r2SCAN+rVV10 gives NiLa<sub>2</sub>Sb<sub>4</sub> in P-4m2, No. 115 an ε<sub>2</sub>^inter(0.5 eV) of 91, an ε<sub>2</sub>^inter(0.75 eV) of 39, an ε<sub>2</sub>^inter(1 eV) of 21, an ε<sub>2</sub>^inter(1.25 eV) of 17, an ε<sub>2</sub>^inter(1.5 eV) of 11 and an ε<sub>2</sub>^inter(2 eV) of 7.6. HSE06 hybrid DFT gives a thin (001)-oriented layer of In<sub>2</sub>RhBa (around 8 angstroms thick, outermost indium swapped out for magnesium) an electronic density of states near the Fermi level (within about 0.2 eV) of 0.445 states/eV per atom. r2SCAN+rVV10 gives tetragonal Mg$_{2}$SnBi in P4/mmm a formation energy of -0.08 eV per atom. r2SCAN meta-GGA predicts that ZrPd5Au2 in Pbam has a density of states at the Fermi energy including spin-orbit interaction of 0.28 per eV per atom. PBEsol+D3(BJ) predicts that MgCaPH in R-3m, No. 166 has a calculated minimum direct band gap of 2.232 eV. r2SCAN meta-GGA gives hexagonal Pd2Ge in P-62m (-1% biaxial strain in the (0001) plane) an atomic volume of 15.0 Å3/atom. HSE06 hybrid DFT predicts that C<sub>19</sub>H<sub>17</sub>ClO in P2<sub>1</sub>, No. 4 has a calculated bandgap energy of 4.12 eV. band alignment in G0W0 (on r2SCAN's bands) gives the (110) Y<sub>3</sub>Si<sub>6</sub>N<sub>11</sub> surface in P4bm, No. 100 an ionisation energy of the most stable surface (G₀W₀) of 4.96 eV and a surface electron affinity χ at the G_0W_0 level of 0.16 eV. r2SCAN meta-GGA predicts that AlCuAgMn in F-43m, No. 216 (-2% (001) biaxial strain) has an atomic volume of 14.7 Å3/atom. r2SCAN+rVV10 gives amorphous Sb<sub>27</sub>S<sub>51</sub>Se<sub>22</sub> (remark: a learned potential made the glass) a mass density (ρ) of 3.962 g/cm^3, a Young's modulus E of 17.9 GPa, a mean bond length of 2.444 angstrom and a formation energy per atom of -0.0708 eV per atom. r2SCAN meta-GGA gives Al<sub>7</sub>InN<sub>2</sub>P<sub>6</sub> in Pmm2, No. 25 (-2.4% strain applied along the [010] axis) an elastic strain energy of 5.380 meV atom⁻¹ and a uniaxial stress σ (positive in tension) of -3.986 GPa. r2SCAN+SOC gives holes in Ta<sub>3</sub>BiO<sub>9</sub> in P2<sub>1</sub>/m, No. 11 an absolute Seebeck coefficient S(T = 600 K) at doping level N = 1e+18 cm⁻³ of 730 μV/K, an absolute Seebeck coefficient S(T = 600 K) at doping level N = 1e+19 cm⁻³ of 532 μV/K, an absolute Seebeck coefficient S(T = 600 K) at doping level N = 1e+20 cm⁻³ of 334 μV/K and an absolute Seebeck coefficient S(T = 600 K) at doping level N = 1e+21 cm⁻³ of 142 μV/K. r2SCAN meta-GGA gives tetragonal EuRh$_{2}$P$_{2}$ in I4/mmm a formation energy of -1.09 eV per atom. r2SCAN+rVV10 predicts that Pnma TiSi(001) on F-43m AlAs(110) has a shortest nearest-neighbor distance across the interface of 2.40 angstrom and an interface dipole of -0.498 eV. r2SCAN+SOC gives holes in PdLaSbO<sub>6</sub> in P-31c, No. 163 (remark: The holes are so heavy that they may hop rather than move in bands, which the calculation assumes) an absolute Seebeck coefficient S(T = 600 K) at doping level N = 1e+18 cm⁻³ of 837 μV/K, an absolute Seebeck coefficient S(T = 600 K) at doping level N = 1e+19 cm⁻³ of 639 μV/K, an absolute Seebeck coefficient S(T = 600 K) at doping level N = 1e+20 cm⁻³ of 440 μV/K and an absolute Seebeck coefficient S(T = 600 K) at doping level N = 1e+21 cm⁻³ of 242 μV/K. r2SCAN+rVV10 predicts that Sn<sub>2</sub>La<sub>4</sub>I<sub>3</sub> in P-3m1, No. 164 has a formation energy of -1.32 eV per atom. r2SCAN meta-GGA predicts that InHf in C2/m, No. 12 has a DOS at E<sub>F</sub> of 0.50 per eV per atom. r2SCAN meta-GGA gives InPt<sub>2</sub>Mg<sub>2</sub> in Immm, No. 71 an unscreened Drude plasma frequency ħω_p of 6.40 eV, a minimum unscreened plasma energy over polarizations of 4.87 eV, an energy of the lowest plasmon mode of 12.29 eV, a −ε<sub>1</sub>/ε<sub>2</sub> at 633 nm of 0.46 and an α<sub>s</sub> (opaque sample) of 36 %. r2SCAN meta-GGA predicts that InCu<sub>2</sub>La<sub>2</sub> in P4/mbm, No. 127 has a bulk modulus of 61 GPa. r2SCAN+rVV10 with HSE06 band edges gives arsenic incorporated on the selenium sublattice in cristobalite-like GeSe<sub>2</sub> in I-42d, No. 122 an unpaired-electron count n<sub>unp</sub> at a net charge of +1 of 0.00, an unpaired-electron count n<sub>unp</sub> at a net charge of 0 of 1 and an unpaired-electron count n<sub>unp</sub> at a net charge of -1 of 0.00. r2SCAN+rVV10 with HSE06 band edges predicts that Sn on La's site in La3CuSnSe7 in P63 (in the growth that favours it most) has a defect formation energy ΔH<sub>D</sub>,q (q = +1, E<sub>F</sub> = E<sub>V</sub>) of 0.87 eV, a defect formation energy ΔH<sub>D</sub>,q (q = 0, E<sub>F</sub> = E<sub>V</sub>) of 1.17 eV and a defect formation energy ΔH<sub>D</sub>,q (q = -1, E<sub>F</sub> = E<sub>V</sub>) of 1.62 eV. r2SCAN+rVV10 gives C<sub>22</sub>H<sub>12</sub>Br<sub>2</sub>N<sub>2</sub>O<sub>2</sub> in Pc, No. 7 an average Bader volume per C atom of 10.2 Å3, an average Bader volume per H atom of 6.6 Å3, an average Bader volume per O atom of 15.7 Å3, an average Bader volume per N atom of 12.0 Å3 and an average Bader volume per Br atom of 34.4 Å3. As measured, CoB (Pnma) has a volume of 7.86 Å³/atom (diffraction). r2SCAN meta-GGA predicts that CoB in Pnma, No. 62 has an atomic volume of 7.5 Å3/atom. r2SCAN meta-GGA gives Al<sub>3</sub>V<sub>2</sub>Sc<sub>4</sub>C<sub>3</sub> in C2/c, No. 15 a nearest-neighbour V–C distance of 1.99 angstrom, a nearest-neighbour Sc–C distance of 2.26 angstrom and a d<sub>NN</sub>(Al–Al) of 2.66 angstrom. r2SCAN meta-GGA predicts that PbSnBi2 in Fm-3m has an atomic volume of 30.1 Å3/atom. r2SCAN meta-GGA gives YZrNi8B2 in P6/mmm an unscreened plasma frequency of 3.37 eV, a Fermi velocity v<sub>F</sub> (rms) of 3.09 ×10⁵ m/s, a resistivity–mean free path product (ρλ) of 15.2 ×10⁻¹⁶ Ω m², a minimum unscreened plasma frequency of 2.60 eV, an ω<sub>p</sub>,max of 4.53 eV and a ρ × λ (best axis) of 9.36 ×10⁻¹⁶ Ω m². r2SCAN meta-GGA predicts that CuSc<sub>2</sub>N in Cmcm, No. 63 has a reflectance at 450 nm of 38 %, a reflectance at 550 nm of 40 %, a reflectance at 633 nm of 43 % and a reflectance at 650 nm of 44 %. HSE12s predicts that WHf<sub>2</sub>Sb in P4/mmm, No. 123 has a calculated bandgap energy of 0.00 eV. r2SCAN meta-GGA gives Sr6MgTe8O22 in P1 an energy above hull (E<sub>hull</sub>) of 94 meV atom⁻¹, a cohesive energy per atom of 4.45 eV per atom, a calculated density of 4.91 g/cm^3 and a formation energy E<sub>f</sub> calculated with spin–orbit coupling (SOC) of -1.920 eV per atom. r2SCAN+U predicts that paramontroseite VO2 in Pnma (at 300 K) has a median speed of the phonons responsible for heat conduction along the hardest heat-flow direction of 2.8 km s⁻¹ and a median τ<sub>ph</sub> (heat carriers, lowest-κ direction) of 21 ps. HSE06 hybrid DFT gives sodalite-type Mg<sub>4</sub>P<sub>6</sub>N<sub>12</sub>S an ε<sub>inf</sub> of 3.60, a refractive index of 1.90, a birefringence magnitude of 0.000, a normal-incidence reflectance below the band gap of 0.096 and a high-frequency polarizability α<sub>∞</sub> of 31.5 Å³ per formula unit. r2SCAN+rVV10 gives the (110) surface of Cs2GeTe3 in C2/m a specific surface energy of 0.21 J/m².